DFT results

At the r²SCAN+rVV10 level, monoclinic Ba3CaI8 (Cm) shows a calculated least direct gap with spin-orbit coupling of 3.99 eV.
At the r²SCAN+rVV10 level, monoclinic PbTcO4Cl (C2/m) shows a calculated least direct gap with spin-orbit coupling of 2.53 eV.
At the DFT (r2SCAN) level, hexagonal Ac3AgSiS7 (P63) shows a calculated least direct gap with spin-orbit coupling of 2.66 eV.
At the r²SCAN+rVV10 level, monoclinic GaIrSe3 (P21/m) shows a calculated least direct gap with spin-orbit coupling of 1.12 eV.
According to r²SCAN+rVV10, orthorhombic Rb2AgPbBr5 (Cmc21) has a calculated least direct gap with spin-orbit coupling of 2.28 eV.
According to r²SCAN+rVV10, monoclinic CsRbAg2HfSe4 (P2) has a calculated least direct gap with spin-orbit coupling of 2.54 eV.
At the r²SCAN+rVV10 level, tetragonal BaAl2Te4 (I422) shows a calculated least direct gap with spin-orbit coupling of 2.05 eV.
According to r²SCAN+rVV10, tetragonal KAc5Se8 (I-4) has a calculated least direct gap with spin-orbit coupling of 2.24 eV.
At the r²SCAN+rVV10 level, rhombohedral lead zirconium oxide (R-3) shows a calculated least direct gap with spin-orbit coupling of 3.33 eV.
According to r²SCAN+rVV10, monoclinic PtH2Cl6 (C2/c) has a calculated least direct gap with spin-orbit coupling of 1.81 eV.
According to DFT (r2SCAN), orthorhombic AcP3N6 (Ibam) has a calculated least direct gap with spin-orbit coupling of 2.18 eV.
At the r²SCAN+rVV10 level, Pb2BrCl3 (P3m1) shows a calculated least direct gap with spin-orbit coupling of 2.60 eV.
According to r²SCAN+rVV10, rhombohedral NaSbTe2 (R-3m) has a calculated least direct gap with spin-orbit coupling of 0.97 eV. Measurements on NaSbTe2 (alloy, Fm-3m) find a band gap of 0.47 eV.
At the DFT (r2SCAN) level, Bi2TaO5F (Pca21) shows a calculated least direct gap with spin-orbit coupling of 2.48 eV.
According to DFT (r2SCAN), Na3Sc3HfO8 (R-3m) has a calculated least direct gap with spin-orbit coupling of 4.56 eV.
At the r²SCAN+rVV10 level, monoclinic CaMg2SnCl8 (P2/m) shows a calculated least direct gap with spin-orbit coupling of 3.74 eV.
At the r²SCAN+rVV10 level, Rb2HgI2F2 (I4/mmm) shows a calculated least direct gap with spin-orbit coupling of 2.23 eV.
At the DFT (r2SCAN) level, K2Rh2SnO6 (C2/m) shows a calculated least direct gap with spin-orbit coupling of 2.19 eV.
At the DFT (r2SCAN) level, monoclinic AgBiGe2S6 (C2/c) shows a calculated least direct gap with spin-orbit coupling of 1.20 eV.
At the r²SCAN+rVV10 level, tetragonal Rb2TlMg2Br7 (I4/mmm) shows a calculated least direct gap with spin-orbit coupling of 4.01 eV.
At the DFT (r2SCAN) level, triclinic Pt(PO4)(OH) (P-1) shows a calculated least direct gap with spin-orbit coupling of 2.01 eV.
According to DFT (r2SCAN), monoclinic YCuSnSe3 (P21/m) has a calculated least direct gap with spin-orbit coupling of 1.26 eV.
At the r²SCAN+rVV10 level, SrSnGe2S6 (C2/c) shows a calculated least direct gap with spin-orbit coupling of 1.58 eV.
According to DFT (r2SCAN), orthorhombic Ca2LaTaN4 (Pmn21) has a calculated least direct gap with spin-orbit coupling of 2.52 eV.